{"compound": "HgZn3CrCl8", "space_group": "C2, No. 5", "method": "r2SCAN+U", "V/N [A^3/atom]": 24.8}
{"compound": "galena (PbS)", "space_group": "Fm-3m", "system": "+3% biaxial strain in the (001) plane", "expt.": "unstrained PbS (Fm-3m): volume 26.15 Å³/atom (diffraction)", "method": "DFT (PBE)", "V/N [A^3/atom]": 28.4}